{"compound": "cubic Ca5Pd6Ge6", "space_group": "No. 229", "system": "temperature: 1200", "method": "PET-MAD, by classical dynamics at 300 K", "linear thermal expansion coefficient at 300 K from molecular dynamics with a universal interatomic potential [×10⁻⁶ K⁻¹]": 14.9}
{"compound": "cubic LuH2", "space_group": "No. 225", "system": "cell parameters taken from ScH2", "method": "WC", "theoretical band gap Eg [eV]": 0.0, "measured": "unstrained LuH2 (cubic fluorite, Fm-3m): band gap = 0 eV (metallic, no gap)"}
{"compound": "tetragonal Ag3SbTe4", "space_group": "No. 121", "method": "r²SCAN", "density ρ [g/cm^3]": 5.97, "E_coh [eV per atom]": 2.58, "DOS at EF [per eV per atom]": 0.10}
{"compound": "Fe7Co5Ni2", "space_group": "Cmmm", "system": "+6.75% shear strain between [100] and [001]", "method": "GGA-PBE", "mean nearest-neighbour distance [Å]": 2.388, "shortest center-to-vertex distance in the Ni coordination polyhedron [Å]": 2.390, "distance from Ni to its farthest first-shell neighbor [Å]": 2.547}
{"compound": "B2 LiAg", "method": "PET-OMAD-S (machine-learned potential)", "volume per atom [A^3/atom]": 15, "measured": "volume = 15.90 Å³/atom (diffraction)"}
{"compound": "GdScTa2B6", "space_group": "Pmn21", "method": "r²SCAN", "bulk modulus B [GPa]": 202}
{"compound": "monoclinic BiTeIO6", "space_group": "No. 4", "method": "r2SCAN+rVV10", "density ρ [g/cm^3]": 7.00, "energy above the convex hull of competing phases [meV per atom]": 73, "E_coh [eV per atom]": 3.53}
{"compound": "cubic Ba2InSbO6", "space_group": "No. 225", "method": "HSE", "theoretical band gap Eg [eV]": 2.7}
{"compound": "defect spinel Zn2Ti3O8", "method": "r²SCAN", "density ρ [g/cm^3]": 4.55, "energy above the convex hull of competing phases [meV per atom]": -12, "E_coh [eV per atom]": 5.88, "measured": "density = 4.52 g/cm³ (ordered spinel, X-ray density)"}
{"compound": "trigonal CdMnTe2", "space_group": "No. 164", "system": "(11-20) facet, 4.2 Å thin film", "method": "GGA-PBE", "mean nearest-neighbour distance [Å]": 2.875, "geometric slab thickness excluding atomic radii [Å]": 2.898, "shortest interatomic contact [Å]": 2.844}
{"compound": "RhPt3", "space_group": "Pm-3m", "method": "rev-vdW-DF2", "volume per atom [A^3/atom]": 15}
{"compound": "zinc-blende CdS", "space_group": "No. 216", "system": "(001)-plane biaxial strain: -1.2%", "method": "GGA-PBEsol", "Poisson's ratio (Voigt–Reuss–Hill average)": 0.375, "polycrystalline longitudinal sound velocity [km s⁻¹]": 4.203, "polycrystalline shear wave velocity [km s⁻¹]": 1.878, "Debye temperature (elastic) [K]": 216.7, "measured": "unstrained CdS (P63mc): longitudinal speed of sound = 4.25 km/s (single crystal, low temperature, resonant Brillouin scattering); unstrained CdS (hexagonal, P63mc): Poisson's ratio = 0.38 (polycrystal, 293 K); unstrained CdS (hexagonal, point group 6mm, P63mc): transverse speed of sound = 1800 m/s (single crystal, shear mode); unstrained CdS (wurtzite, P63mc): Debye temperature = 219 K (0 K)"}